Compound  Symmetry  Case  Method  Remark  Result  measured
Ge₂Si  I4₁/amd  biaxially strained by +3% in the (001) plane  PET-OMAD-S (machine-learned potential)  -  energy relative to the unstrained structure 13.65 meV per atom; average in-plane stress (tensile positive) 3.226 GPa  -
NaLiCl₂  P4/mmm  -  r2SCAN+rVV10  -  mass density 2.17 g/cc; E_hull (compound itself excluded from the hull) 35 meV per atom; E_coh per atom 3.45 eV/atom  -
IrPS  Pmn2₁  temperature: 300  self-consistent phonons (a learned potential corrected by PBEsol, on DFT's structure as the potential relaxed it when warm)  -  SCPH static-limit frequency of the lowest superlattice phonon at 300 K with a potential corrected to the PBEsol level 68 cm-1; lowest static phonon frequency among modes that double the unit cell at 300 K from SCPH using a potential corrected to PBEsol 86 cm-1; static SCPH frequency of the lowest Γ-point optical mode at 300 K with a PBEsol-corrected potential 129 cm-1; anharmonicity measure σ at 300 K (SCPH, PBEsol-corrected potential) 0.13; V(300 K) from SCPH with a PBEsol-corrected MLIP 15.47 A^3/atom; vibrational Helmholtz free energy F_vib at T = 300 K from SCPH calculations with a PBEsol-corrected interatomic potential 28.3 meV per atom  -
KTlWO₄  Pnma  -  r2SCAN+rVV10  -  volume 18 A^3/atom  -
HfZr3N4  P-6m2  -  DFT (PBEsol)  -  volume 12 A^3/atom  -
ZrWN  P3m1  -  DFT (r2SCAN)  -  bulk modulus 245 GPa  -
LiHoS₂  R-3m  -  r2SCAN+rVV10  -  mass density 4.95 g/cc; E_hull (compound itself excluded from the hull) -58 meV per atom  -
SrBaHf₂O₆  P4/mmm  biaxially strained by +0.8% in the (110) plane  CHGNet 0.3.0 (machine-learned potential)  without LO-TO splitting  highest-frequency Γ mode without LO–TO splitting 687 cm-1  -
NaSnSi  P4/nmm  cell parameters taken from NaAlSi  DFT (PBEsol)  -  mean nearest-neighbour distance 2.767 Å; Sn-site bond length averaged over the 4 nearest neighbours 2.745 Å  -
lithium yttrium tungstate  P2/c  -  DFT (r2SCAN)  -  magnetic moment 0.0 μ_B/atom  -
HfZrSi2O8  I-4m2  neutral Si vacancy (site 2 of 2), 36-atom cell  DFT (r2SCAN)  -  mean radial shift ⟨Δr⟩ of the defect's first neighbours (negative if inward) 0.057 Å; maximum change in position of a host atom 0.098 Å  -
C₂N₂Cl₄  P-1  -  r2SCAN+D4  -  mass density 2.01 g/cc; E_hull (compound itself excluded from the hull) 221 meV per atom  -
ZrVC₂  P4/mmm  cell parameters taken from TiVC₂  DFT (PBEsol)  -  D(E) averaged from about 0.2 eV below to about 0.2 eV above EF 0.373 states/eV per atom; mean magnitude of the group velocity on the Fermi surface 4.679 10⁵ m/s  -
V₇Ir₉  I4/mmm  -  DFT (PBE)  -  volume 14 A^3/atom  -
YNb₃N₆  C2  -  DFT (r2SCAN)  -  mass density 5.36 g/cc; E_coh per atom 6.39 eV/atom  -
SbTe3  R-3m  element: Te  r2SCAN, with a core hole  -  site-averaged tellurium 3d5/2 XPS binding energy calculated with a core hole 572.70 eV; span of 3d5/2 XPS binding energies over all tellurium sites 1.80 eV  -
LiBrO₃·H₂O  P1  -  rev-vdW-DF2  -  E_form -0.8 eV/atom  -
In₂ScN₃  P-3m1  -  DFT (PBE)  -  electron effective mass m* 0.15 mₑ  -
PH2Cl2  R3m  -  r2SCAN+D4  -  mass density 1.66 g/cc  -
HfSnSe₄  I-4  -  PET-OMAD-S (machine-learned potential)  -  softest optical mode frequency at q = 0 (negative if unstable) 45.63 cm-1  -
CaSnSe₂  R-3m  -  DFT (r2SCAN)  -  clamped-ion permittivity ε∞ computed with the r2SCAN functional 8.76  -
BaPbAlTaO₆  F-43m  -  DFT (r2SCAN)  -  volume 12 A^3/atom  -
GaSi₆P  I-4  -  r2SCAN+rVV10  -  magnetic moment 0.0 μ_B/atom  -
zirconium silicate  I4₁/amd  -  PET-OMAD-S (machine-learned potential)  -  Voigt–Reuss–Hill shear modulus 99.41 GPa; Young's modulus E in the Hill approximation 257.9 GPa; elastic stiffness c11 389.8 GPa; elastic stiffness c12 63.07 GPa; elastic stiffness c13 144.3 GPa; elastic stiffness c33 448.8 GPa  shear modulus 108.92 GPa (zircon, single crystal, 298 K, Hill average from single-crystal elastic constants, ultrasonic pulse), Young's modulus 195 GPa (zircon, 298 K), C11 423 GPa (zircon), C12 70.3 GPa (zircon, single crystal, nonmetamict), C13 150.2 GPa (zircon), C33 489.3 GPa (zircon, single crystal, 298 K, nonmetamict)
Sr₄TeS₃  Pm-3m  -  DFT (PBEsol)  -  static dielectric constant 14  -
ZnSb2O3Cl2  R32  -  r2SCAN, of the electrons alone, at long wavelengths  -  optical anisotropy Δn 0.188; index of refraction (n) 2.052  -
C4N6  Cmce  -  hybrid DFT (HSE06)  -  theoretical direct gap Eg^dir 3.00 eV  -
zinc-blende boron phosphide  F-43m  under an applied pressure of 3 GPa  GFN1-xTB (tight binding)  -  volume 12 A^3/atom  BP (F-43m) at ambient pressure: volume 11.68 Å³/atom (diffraction)
NbPt3  Pmmn  -  DFT (r2SCAN)  -  magnetic moment 0.0 μ_B/atom  -
zinc-blende InP  F-43m  -1.5% biaxial strain in the (111) plane  DFT (PBEsol)  -  cell parameter a 5.834 Å; mass density 4.880 g/cc; mean nearest-neighbour distance 2.522 Å; shortest bond length from In to its first coordination sphere 2.522 Å; distance from indium to the furthest atom in its first coordination sphere 2.538 Å; strain along the (111) plane normal 0.940 %  unstrained InP (cubic, F-43m): density 4.79 g/cm³; unstrained InP (zincblende, F-43m): a = 5.869 Å (table headed low temperature)
monoclinic InSe  C2/m  sheet, 1 layer  PET-MAD-S 1.6+D3(BJ) (machine-learned potential)  -  cleavage energy 0.4 J m⁻²  -
LaCoO3  Pnma  no spin  r2SCAN+U  -  mass density 7.39 g/cc  LaCoO3 (perovskite, R-3c): density 7.3 g/cm³ (from unit-cell volume)